The first ionization energy of the francium (Fr) atom is 393 kJ/mol. The measured first ionization energy of radium (Ra) is 509 kJ/mol. The first ionization energy of actinium (Ac) is 519 kJ/mol. The first ionization energy of thorium (Th) is 609 kJ/mol.